Crystal, Symmetry, System, Theory, Remark, Result, experiment
SrLiAs, Pnma, electron carriers, r2SCAN + SOC, -, Seebeck coefficient at 900 K (doping 1e+18 per cm³) -668 μV/K; Seebeck coefficient at 900 K (doping 1e+19 per cm³) -471 μV/K; Seebeck coefficient at 900 K (doping 1e+20 per cm³) -282 μV/K; Seebeck coefficient at 900 K (doping 1e+21 per cm³) -125 μV/K, -
Al4Ga3AgLa2, P-4m2, -, r2SCAN meta-GGA, -, states at the Fermi level 0.23 per eV per atom, -
γ0-MgLi2SiO4, -, -, r2SCAN meta-GGA, -, distance to the next valence band 0.00 eV, -
Rb2ThUS6, P21/c, -, r2SCAN+rVV10, -, "electrons per atom (filled shells, U 5f) 2.8; band centre from the valence band top (filled shells, U 5f) -1.52 eV; electrons per atom (filled shells, S 3p) 4.5; band centre from the valence band top (filled shells, S 3p) -1.83 eV", -
Al2Ti, I41/amd, (116) facet, r2SCAN meta-GGA, -, work function 4.5 eV, -
Al5CuMn4, P4/mmm, -, PET-OMat-S (machine-learned potential), -, elastic constant C44 110.0 GPa; Poisson's ratio (Hill average) 0.261; longitudinal speed of sound in a polycrystal 6.784 km/s; transverse speed of sound in a polycrystal 3.859 km/s; elastic Debye temperature 539.5 K, -
PbSr2O4, I4/mmm, -, r2SCAN meta-GGA, -, formation energy -2.2 eV per atom, "PbSr2O4 (Pbam): formation enthalpy -1565 kJ/mol, or -2.317 eV/atom (powder, 298.15 K, isoperibol solution calorimetry in 6M HCl)"
Fe7Nb4Zr2, R-3m, -, r2SCAN meta-GGA, -, net magnetic moment 1.1 μB per atom, -
RuCs2F6, I4/mmm, -, r2SCAN meta-GGA, -, Curie Weiss temperature -1.3 K, -
MgCu2SiTeS3, Cm, -, Boltzmann equation in r2SCAN, -, "share of the lattice thermal conductivity that is tunnelling between modes in r2SCAN at 300 K 3.08 %; ratio of the best direction's lattice thermal conductivity to the worst's at 300 K by the Boltzmann equation in r2SCAN 1.20; lattice thermal conductivity in its worst direction at 300 K by the Boltzmann equation in r2SCAN 4.00 W/(m K); mean width of the phonons, as a share of their frequency, in r2SCAN at 300 K 3.2 %; mean lattice thermal conductivity at 300 K by the Boltzmann equation in r2SCAN 4.53 W/(m K)", -
Al2Fe6O, Fm-3m, 120° spin configuration, SOGGA, -, net magnetic moment 0.0 μB per atom, -
RbAlSiO4, Pna21, "B on Si's site, in the growth that favours it most", r2SCAN with HSE06 band edges, further charges may be stable, formation energy with Fermi level at valence band top (charge 0) 1.33 eV; formation energy with Fermi level at valence band top (charge -1) 4.13 eV, -